Within r2SCAN+rVV10, HgPbS₂ in R3̄m, rhombohedral is found to have an electron density of states mass of 1.5 m_e, an effective density of conduction states at 300 K of 4.4e+19 per cm³, a distance to the next conduction band of 1.50 eV, a hole mass of 0.88 m_e, a hole density of states mass of 5.0 m_e and an effective density of valence states at 300 K of 2.8e+20 per cm³.
The (112̄8) surface plane of C₂MoSc in P6₃/mmc, hexagonal was studied in r²SCAN, where its surface energy equals 2.17 J/m2.
A Sb-for-Ge substitution in orthorhombic Ge₃Ru₂ (8d site (0.07, 0.22, 0.96)) was studied in r2SCAN with HSE06 band edges, where its transition level above valence band (+1/0) equals 0.86 eV and its transition level below conduction band (+1/0) equals 0.01 eV.
Nb8Ru in I4/mmm was studied in r²SCAN, where its nearest neighbours (Nb–Ru) equals 2.78 Å and its nearest neighbours (Nb–Nb) equals 2.81 Å.
C₅H₆BrClN₄ in C2/c, monoclinic was studied in r2SCAN+rVV10, where its electrons per atom (filled shells, Br 4p) equals 5.0, its band centre from the valence band top (filled shells, Br 4p) equals -2.99 eV, its electrons per atom (filled shells, Cl 3p) equals 5.1 and its band centre from the valence band top (filled shells, Cl 3p) equals -3.66 eV.
Within r²SCAN, h-ZrRuP in P-62m is found to have a rms displacement at 298 K (Zr, c) of 0.066 Å, a rms displacement at 298 K (Zr, perpendicular to c) of 0.062 Å, a rms displacement at 298 K (Ru, c) of 0.088 Å, a rms displacement at 298 K (Ru, perpendicular to c) of 0.058 Å, a rms displacement at 298 K (P, c) of 0.062 Å and a rms displacement at 298 K (P, perpendicular to c) of 0.069 Å.
Within r²SCAN, BSb₂Zr₆ in P6̄2m, hexagonal is found to have a wavelength (dip in reflectance) of 460 nm and a reflectance (dip in reflectance) of 38 %.
A defect pair of a La-for-Al substitution and a Hf-for-Al substitution in sapphire (alumina) was studied in r²SCAN, where its binding energy (positive if they attract) (Hf_Al(+1) + La_Al(+1) → Hf_Al–La_Al(+2)) equals 0.03 eV, its binding energy (positive if they attract) (Hf_Al(+1) + La_Al(0) → Hf_Al–La_Al(+1)) equals 0.41 eV, its binding energy (positive if they attract) (Hf_Al(0) + La_Al(0) → Hf_Al–La_Al(0)) equals 0.61 eV and its binding energy (positive if they attract) (Hf_Al(-1) + La_Al(0) → Hf_Al–La_Al(-1)) equals 0.79 eV.
Within r2SCAN+rVV10, CsCmSe₂ in R3̄m, rhombohedral is found to have a volume of 33.3 Å³/atom.
Within r²SCAN, BCMn₂Y in Cm, monoclinic (remark: metallic, and in good metals electrons carry most of the heat) is found to have a bulk over shear modulus of 1.33, a longitudinal sound speed of 6.79 km/s, a transverse sound speed of 4.16 km/s, a mean sound speed of 4.59 km/s, a Debye temperature of 592 K and a minimum lattice thermal conductivity of 1.6 W/(m K).
AlGa₂Se₃ in P1̄, triclinic was studied in HSE06+D3(BJ), where its hole mass (harmonic mean over directions) equals 0.325 m_e, its shear modulus (Hill average) equals 22.49 GPa, its Young's modulus (Hill average) equals 56.02 GPa, its highest zone-centre vibration of the computed cell equals 406.0 cm⁻¹, its energy of mixing from GaSe and AlSe in the R-3m structure equals -10.78 meV/atom and its Poisson's ratio (Hill average) equals 0.245.
SSn₆Te₅ in P3̄m1, trigonal ((101̄0) biaxial strain, ε = -3%) was studied in GGA-PBEsol (remark: doubtful: differences from other cells or methods may come from unequal k-meshes, smearings or other settings; without LO-TO splitting), where its top optical phonon equals 191 cm-1.
AlNa₃O₆Sc₂ in C2/m, monoclinic was studied in r²SCAN, where its electron mass (along a) equals 0.97 m_e, its electron mass (along b) equals 1.1 m_e and its electron mass (normal to the ab plane) equals 9.5 m_e.
MgRuSn in Imma, orthorhombic was studied in r²SCAN, where its states at Fermi level with spin-orbit coupling equals 0.41 per eV per atom.
Within HSE06+BSE, LiP3O8 in C2/m (on the lattice of LiAs3O8) is found to have a binding energy of the lowest direct exciton of 1.240 eV and a refractive index at 589 nm with excitons of 1.747.
A F-for-Te substitution in CdMgTe₄Zn₂ in I4̄2m, tetragonal was studied in r2SCAN+rVV10 with HSE06 band edges, where its transition level above valence band (+1/-1) equals 1.42 eV and its transition level below conduction band (+1/-1) equals 0.82 eV.
Within r2SCAN+rVV10, At₆Fr₂GdLi in Fm3̄m, cubic is found to have a mean Bader charge (Fr) of 0.83 e, a mean Bader charge (Li) of 0.90 e, a mean Bader charge (Gd) of 1.78 e and a mean Bader charge (At) of -0.73 e.
Within r2SCAN+rVV10, AuMgSe₂Tl in P2/c, monoclinic is found to have a hole mass (along a) of 0.49 m_e, a hole mass (along b) of 0.78 m_e and a hole mass (normal to the ab plane) of 1.2 m_e.
Within r2SCAN with HSE06 band edges, a Pm-for-Ir substitution in Ir₂S₃ (iridium(III) sulfide) in Pbcn, orthorhombic (optimal growth conditions for forming the defect) is found to have a formation energy with Fermi level in mid gap of 3.05 eV.
Cl₆NaOsRb in C2, monoclinic was studied in r2SCAN+rVV10, where its Curie Weiss temperature equals -13 K.
Within r²SCAN, Ti5VGa2 in P-4m2 is found to have a states at the Fermi level per eV per atom of its element (Ti 3d) of 1.16, a states at the Fermi level per eV per atom of its element (V 3d) of 1.07, a states at the Fermi level per eV per atom of its element (Ga 4s) of 0.019 and a states at the Fermi level per eV per atom of its element (Ga 4p) of 0.26.
a film of Pb (001) on CaF₂ (110) (fluorite structure) was studied in r2SCAN+rVV10 with HSE06 band edges, where its electron barrier equals 4.43 eV.
Within r²SCAN, SrGe2P2 in P42mc is found to have a mean on site force constant (Sr) of 43 N/m, a mean on site force constant (Ge) of 196 N/m and a mean on site force constant (P) of 135 N/m.
AgF₆K₂Rh in Fm3̄m, cubic was studied in HSE, where its calculated band gap equals 3.75 eV.
Within HSE, LaSb₂ (lanthanum diantimonide) in P4/nmm, tetragonal (remark: doubtful: it includes the strain energy of another functional's geometry) is found to have an energy of formation of -0.88 eV/atom. When LaSb2 (Cmce) is measured, the formation enthalpy is -276 kJ/mol, or -0.954 eV/atom (300 K, direct-reaction isoperibol calorimetry).
Within r²SCAN, AuMg₄Sn in Pnma, orthorhombic is found to have a bulk modulus of 54 GPa.
Within PBE0, AsGa₂In₅Sb₆ in Cm, monoclinic is found to have a calculated widest gap near the Fermi level of 0.301 eV and a calculated gap between filled and empty levels of 0.301 eV.
C₂GePTi₄ in P6̄m2, hexagonal was studied in LAK, where its density of states within about 0.4 eV of the Fermi level equals 0.371 states/eV per atom.
AsRhZr in F4̄3m, cubic was studied in r²SCAN, where its gap slope with pressure equals 13.3 meV/GPa, its calculated gap slope with log volume equals -2.12 eV, its calculated least direct gap slope with log volume equals -7.21 eV and its hydrostatic bulk modulus equals 160 GPa.
InIr₂Nb₂Sb in I4̄2d, tetragonal was studied in r2SCAN+SOC (remark: The undoped crystal's own electrons and holes change the coefficient by 10 μV/K or more up to 10¹⁸ per cm³ at 600 K and up to 10¹⁹ at 900 K, and the second set's often at heavier doping and lower temperature too. Those values, of which some even have their sign reversed, hang on the gap, and on giving electrons and holes the same relaxation time. HSE06 gives these bands a gap of 1.00 eV), where its undoped conductivity over relaxation time (300 K) equals 2.7e-05 ×10¹⁸ per Ω m s, its undoped conductivity over relaxation time (600 K) equals 0.021 ×10¹⁸ per Ω m s and its undoped conductivity over relaxation time (900 K) equals 0.26 ×10¹⁸ per Ω m s.
Within r²SCAN, Ga₃Pt₄Sr₂Zr in P4̄m2, tetragonal is found to have a calculated band gap of 0.00 eV.
Within r2SCAN+rVV10, a substitutionally disordered alloy of Ti(S₁₋ₓSeₓ)₂ (x = 0.257) in P3̄m1, trigonal is found to have a volume of 20.1 Å³/atom.